Simulation summary

Compound	Symmetry	System	measured	Functional	Remark	Result
Pt3Ta	No. 59	-	-	r²SCAN	-	transition temperature T_c calculated with μ* set to 0.10 0.98 K; transition temperature T_c calculated with μ* set to 0.16 0.20 K
copper(II) fluorosulfate	No. 2	-	-	HSE	-	calculated band gap 4.16 eV
AuAsO3	No. 12	-	-	HSE06 with spin–orbit coupling	-	undoped electrical conductivity over relaxation time along the best-conducting direction at 300 K 0.0060 ×10¹⁸ per Ω m s; undoped electrical conductivity over relaxation time along the best-conducting direction at 600 K 0.28 ×10¹⁸ per Ω m s; undoped electrical conductivity over relaxation time along the best-conducting direction at 900 K 1.3 ×10¹⁸ per Ω m s; relaxation-time-normalized conductivity at 300 K (undoped, second-highest principal value) 0.0038 ×10¹⁸ per Ω m s; relaxation-time-normalized conductivity at 600 K (undoped, second-highest principal value) 0.17 ×10¹⁸ per Ω m s; relaxation-time-normalized conductivity at 900 K (undoped, second-highest principal value) 0.75 ×10¹⁸ per Ω m s
Fe3Cr	No. 65	-	-	r²SCAN	-	reflectance dip wavelength 490 nm; reflectance at the local minimum of the reflection spectrum 56 %
FeAgNaCl4	No. 24	-	-	HSE	-	calculated band gap 3.52 eV
AuGeS	No. 31	-	-	HSE	-	calculated E_g (with SOC) 0.00 eV
Ba2Bi2O2S3	C2/m	(010) surface, ending in S (out of Ba2Bi2O2S3) over Ba2Bi2O2S2 (out of Ba2Bi2O2S3) and Ba2Bi2O2S3, from the bulk band edges	-	HSE	-	surface IP 5.13 eV
AlNiPdTi	No. 216	-	-	DFT-LDA	without LO-TO splitting	highest Γ-point phonon frequency 303 cm-1
NiMoP2	No. 62	-	-	r²SCAN	-	Mo 4d projected DOS at the Fermi level (states/eV per Mo atom) 0.54; Ni 3d projected DOS at the Fermi level (states/eV per Ni atom) 0.43; P 3p projected DOS at the Fermi level (states/eV per P atom) 0.19
NiTa2As	No. 11	+1% biaxial strain in the (100) plane	-	GGA-PBEsol	-	near-Fermi-level density of states (DOS, window half-width ≈ 0.2 eV) 0.531 states/eV per atom; E_strain 2.892 meV per atom; average in-plane stress (tensile positive) 3.127 GPa
AuRhLa2	No. 160	-	-	LDA+SOC	-	volume per atom 25.9 Å³/atom
NaLiB2N2H10	P-1	B vacancy, site 2i at 0.36 0.69 0.7, in equilibrium with the phases into which the crystal would decompose	-	r2SCAN with HSE06 band edges	-	E_f(q = +1, E_F = E_VBM) -2.87 eV; E_f(q = 0, E_F = E_VBM) 1.44 eV; E_f(q = -1, E_F = E_VBM) 5.14 eV
CrPSe4	No. 12	at 600 K	-	r2SCAN+rVV10	-	lattice thermal conductivity along the a axis within a single 100 nm grain 2.7 W/m-K; lattice thermal conductivity κ_L of an individual 100 nm crystallite along the b axis 1.7 W/m-K; c-axis lattice thermal conductivity of a single 100 nm grain 0.40 W/m-K
MoCs2I6	No. 225	-	-	r2SCAN+U+rVV10	-	shortest Mo–I bond length 2.82 Å; shortest Cs–I bond length 4.04 Å
Ni2Cu	Immm	-	-	r²SCAN	-	volume-specific absorption cross-section σ_abs/V of a small sphere in H₂O (400–700 nm) 17 μm²/μm³; volume-specific absorption cross-section σ_abs/V of a small sphere in H₂O (700–1350 nm) 3.7 μm²/μm³
Al3Ga3InAs7	No. 8	v_As^{0} center (site 3 of 7), 42-atom cell	-	r²SCAN	-	average outward displacement of the defect's nearest neighbors -0.226 Å; maximum host-atom displacement Δr_max 0.576 Å
SrAlBi	Pnma	-	-	r2SCAN+rVV10	-	shear modulus G 18.7 GPa; modulus of elasticity in tension 48.0 GPa; Poisson's ratio 0.28; density ρ 5.64 g/cm3; B 36.6 GPa; universal anisotropy index A^U 0.62
AgCu7	No. 187	+1.5% biaxial strain in the (10-10) plane, other dimensions held	-	EAM (force field)	-	E_strain 4.980 meV per atom; average in-plane stress (tensile positive) 4.067 GPa
C32H32N2	No. 2	-	-	r2SCAN+rVV10 shifted to the HSE06 gap	-	long-wavelength refractive index 1.86; high-frequency dielectric constant 3.46; RI at 589 nm 1.95; long-wavelength Δn 0.285; birefringence (λ = 589 nm) 0.402; Abbe value 11
L10 FePt	P4/mmm	+4.5% shear strain between [110] and [001]	unstrained FePt (P4/mmm): net moment = 1.7 μB/atom	revTPSS	-	net magnetization 1.65 μ_B/atom
1:2 ordered perovskite barium magnesium niobate	-	at 600 K	-	r²SCAN	-	cutoff frequency for 50% of the phonon heat transport 62 cm-1; cutoff frequency for 90% of the phonon heat transport 304 cm-1
Ag4PtBa7	No. 8	-	-	r²SCAN	-	resistivity–mean free path product along the worst axis 55.1 ×10⁻¹⁶ Ω m²
Rb2InHCl6	Cm	-	-	r2SCAN+rVV10	-	conduction-band effective mass 4° off the bc-plane normal 0.48 m₀; electron effective mass along b 0.69 m₀; effective electron mass at 4° to the c direction 0.81 m₀
NpY2O6	No. 71	-	-	Boltzmann equation in r2SCAN+rVV10	-	off-diagonal share of the lattice thermal conductivity at 300 K from r2SCAN Boltzmann transport 5.70 %; mean relative phonon linewidth at 300 K (BTE, r2SCAN) 2.31 %
Pt2IrCoLa6	No. 146	-	-	r²SCAN	-	DOS(E_F) 0.69 per eV per atom
galena (lead sulfide)	-	(100) face, atoms: as cut	PbS (Fm-3m): surface ionisation energy = 5 eV (photoemission threshold), surface electron affinity = 4.6 eV (300 K)	r2SCAN+rVV10	-	surface ionisation potential from a semi-local functional 4.18 eV; surface semilocal EA 3.74 eV
La4YSc	Cmmm	-	-	r²SCAN	-	shear modulus G 18.9 GPa; modulus of elasticity in tension 46.3 GPa; Poisson's ratio 0.23; density ρ 5.43 g/cm3; B 28.2 GPa; universal anisotropy index A^U 1.4
WScC2	No. 194	-	-	r²SCAN	-	main component V_zz of the EFG tensor at C 0.33 ×10²¹ V/m²; EFG asymmetry parameter η at the C site 0.00
gold(III) oxide	No. 43	Cu_i center	-	r2SCAN with HSE06 band edges	-	ZPL energy for electron capture by the +2 charge state 1.90 eV; Franck–Condon shift for electron capture at charge +2 0.06 eV; luminescence peak if a centre of charge +2 captures an electron radiatively 1.84 eV; emission linewidth at 300 K for electron capture by the +2 charge state 0.13 eV
orthorhombic NiTiSi	-	-	-	r²SCAN	-	longest Ti–X distance (X = first-shell neighbor) 2.885 Å
Sc6ZrSe8	Fm-3m	-	-	r²SCAN	-	main component V_zz of the EFG tensor at Sc -0.76 ×10²¹ V/m²; EFG asymmetry parameter η at the Sc site 0.33; size of the Sc NMR quadrupolar coupling C_Q 4.03 MHz; highest ν_NQR(Sc) 0.855 MHz
Sr2IrZn	R3m	-	-	rev-vdW-DF2	-	net magnetization 0.00 μ_B/atom